Simulation summary

1. Y2TiCoSi2 (P-4m2): PBEsol+DMFT electronic specific heat coefficient C_el/T 29.820 mJ/(mol K²)
2. magnesium lanthanum palladium germanide (MgLaPd2Ge2), (10-10)-oriented film, about 8 Å thick (on the ordered crystal's own axes), with Ni for the outermost Pd: PBEsol+DMFT electronic specific heat coefficient C_el/T 9.264 mJ/(mol K²)
3. monoclinic intermetallic Co2Cu3Pt3 (Pm): PBEsol+DMFT electronic specific heat coefficient C_el/T 154.80 mJ/(mol K²)
4. cubic intermetallic RuCuZn2 (Pm-3m): PBEsol+DMFT electronic specific heat coefficient C_el/T 10.112 mJ/(mol K²)
5. TiAl4 (R-3m): PBEsol+DMFT electronic specific heat coefficient C_el/T 7.010 mJ/(mol K²)
6. NiZnAs (P4/nmm), (001) surface, 11.0 Å film: PBEsol+DMFT electronic specific heat coefficient C_el/T 6.132 mJ/(mol K²)
7. Mn3Si (Pm-3n): PBEsol+DMFT electronic specific heat coefficient C_el/T 33.356 mJ/(mol K²); vs experimental value: Mn3Si (Fm-3m): Sommerfeld coefficient 68.8 mJ/(mol K²) (roughly, at low temperatures, from the heat capacity, on a polycrystal)
8. ZrV3Se8 (R-3m): PBEsol+DMFT electronic specific heat coefficient C_el/T 53.40 mJ/(mol K²)
9. rhombohedral intermetallic Zr2OsCo (R-3m), -3% biaxial strain in the (110) plane: PBEsol+DMFT (remark: not the ground state) electronic specific heat coefficient C_el/T 15.200 mJ/(mol K²)
10. tetragonal intermetallic W2NbAl5 (I4/mmm): PBEsol+DMFT electronic specific heat coefficient C_el/T 10.952 mJ/(mol K²)
11. orthorhombic CoTeS (Pmn2_1): PBEsol+DMFT (remark: doubtful: the result may owe much to the strain of another method's geometry) electronic specific heat coefficient C_el/T 18.108 mJ/(mol K²)
12. tetragonal intermetallic Zr3Fe2Ir (110) surface (P4/mmm), 9.0 Å film: PBEsol+DMFT electronic specific heat coefficient C_el/T 30.258 mJ/(mol K²)
13. orthorhombic intermetallic Pd3Ni5 (Cmmm): PBEsol+DMFT electronic specific heat coefficient C_el/T 170.88 mJ/(mol K²)
14. cubic intermetallic TaCo2 (Fd-3m), -0.75% biaxial strain in the (001) plane: PBEsol+DMFT electronic specific heat coefficient C_el/T 17.133 mJ/(mol K²)
15. NbAs2 (P6422): PBEsol+DMFT electronic specific heat coefficient C_el/T 4.179 mJ/(mol K²); vs experimental value: NbAs2 (C2/m): Sommerfeld coefficient 0.45 mJ/(mol K²) (from the specific heat, on a single crystal)
16. orthorhombic YFe2AsP (Fmm2): PBEsol+DMFT electronic specific heat coefficient C_el/T 7.190 mJ/(mol K²)
17. tetragonal intermetallic Hf5MnRh4 (101) surface (P4/mmm), 9.4 Å film: PBEsol+DMFT electronic specific heat coefficient C_el/T 26.31 mJ/(mol K²)
18. monoclinic titanium tungsten oxide (TiWO4) (C2/m): PBEsol+DMFT electronic specific heat coefficient C_el/T 6.468 mJ/(mol K²)
19. trigonal scandium titanium tin nitride (ScTiSnN) (P-3m1): PBEsol+DMFT electronic specific heat coefficient C_el/T 5.072 mJ/(mol K²)
20. rhombohedral intermetallic Zr2IrCo3 (R-3m): PBEsol+DMFT electronic specific heat coefficient C_el/T 24.540 mJ/(mol K²)
21. cubic Ti4C3O (Pm-3m): PBEsol+DMFT electronic specific heat coefficient C_el/T 7.072 mJ/(mol K²)
22. FeSi-type MnSi: PBEsol+DMFT electronic specific heat coefficient C_el/T 12.780 mJ/(mol K²); vs experimental value: Sommerfeld coefficient 36.8 mJ/(mol K²) (B20, polycrystal, magnetically ordered state, zero field, relaxation calorimetry)
23. CuAl2-type FeGe2 (100) surface, 8.7 Å film: PBEsol+DMFT electronic specific heat coefficient C_el/T 30.99 mJ/(mol K²)
24. Pt3Ni (R-3m), (11-20) surface, 4.1 Å film: PBEsol+DMFT electronic specific heat coefficient C_el/T 39.120 mJ/(mol K²)